{"compound": "trigonal N2NbTa", "space_group": "P3m1", "method": "GGA-PBE", "lattice constant a [Å]": 3.169, "lattice constant c [Å]": 18.19, "density [g/cm³]": 9.506, "mean distance to the nearest neighbour [Å]": 1.982}
{"compound": "delafossite copper gallium oxide", "system": "at 10 GPa", "experiment": "CuGaO2 (R-3m) at ambient pressure: density = 6.034 g/cm³ (X-ray); CuGaO2 (delafossite, R-3m) at ambient pressure: a = 2.977, c = 17.171 Å", "method": "GGA-PBEsol", "lattice constant a [Å]": 2.902, "lattice constant c [Å]": 17.02, "density [g/cm³]": 6.633, "mean distance to the nearest neighbour [Å]": 1.855, "shortest distance from O to its first shell of neighbours [Å]": 1.821, "longest distance from O to its first shell of neighbours [Å]": 1.959}
{"compound": "rhombohedral sodium yttrium sulfide (NaYS2)", "space_group": "R-3m", "experiment": "a = 3.96 Å (X-ray diffraction)", "method": "GGA-PBEsol", "lattice constant a [Å]": 3.935, "lattice constant c [Å]": 19.76, "density [g/cm³]": 3.309, "mean distance to the nearest neighbour [Å]": 2.765, "mean distance from Y to its 6 nearest neighbours [Å]": 2.722}
{"compound": "hexagonal close-packed lutetium", "system": "uniaxially strained by +1% along [0001]", "experiment": "unstrained Lu (hcp, P63/mmc): a = 3.503, c = 5.551 Å; unstrained Lu (hexagonal, P63/mmc): density = 9.84 g/cm³ (298 K)", "method": "GGA-PBEsol", "lattice constant a [Å]": 3.438, "lattice constant c [Å]": 5.402, "density [g/cm³]": 10.51, "mean distance to the nearest neighbour [Å]": 3.352, "shortest distance from Lu to its first shell of neighbours [Å]": 3.352, "longest distance from Lu to its first shell of neighbours [Å]": 3.438}
{"compound": "tetragonal Ba2O6TiZr", "space_group": "P4/mmm", "method": "GGA-PBEsol", "lattice constant a [Å]": 5.764, "lattice constant c [Å]": 4.112, "density [g/cm³]": 6.196, "mean distance to the nearest neighbour [Å]": 2.180}
{"compound": "rhombohedral Cd2SSe", "space_group": "R-3m", "system": "I_Se defect, 1/7 substitution", "method": "GGA-PBE", "lattice constant a [Å]": 4.006, "lattice constant c [Å]": 19.66, "mean distance from the doped site to its 6 nearest neighbours [Å]": 3.079, "change in volume per atom [%]": 2.382}
{"compound": "D022 TiAl3", "space_group": "I4/mmm", "system": "at 3 GPa", "experiment": "TiAl3 (I4/mmm) at ambient pressure: a = 3.854, c = 8.584 Å (diffraction); TiAl3 (I4/mmm) at ambient pressure: density = 3.4 g/cm³", "method": "GGA-PBEsol", "lattice constant a [Å]": 3.783, "lattice constant c [Å]": 8.480, "density [g/cm³]": 3.524, "mean distance to the nearest neighbour [Å]": 2.675, "shortest distance from Al to its first shell of neighbours [Å]": 2.675, "longest distance from Al to its first shell of neighbours [Å]": 2.841}
{"compound": "tetragonal AlBN2", "space_group": "P-4m2", "method": "r²SCAN", "lattice constant a [Å]": 2.797, "lattice constant c [Å]": 8.200, "density [g/cm³]": 3.406, "mean distance to the nearest neighbour [Å]": 1.713, "shortest distance from Al to its first shell of neighbours [Å]": 1.829, "longest distance from Al to its first shell of neighbours [Å]": 1.836}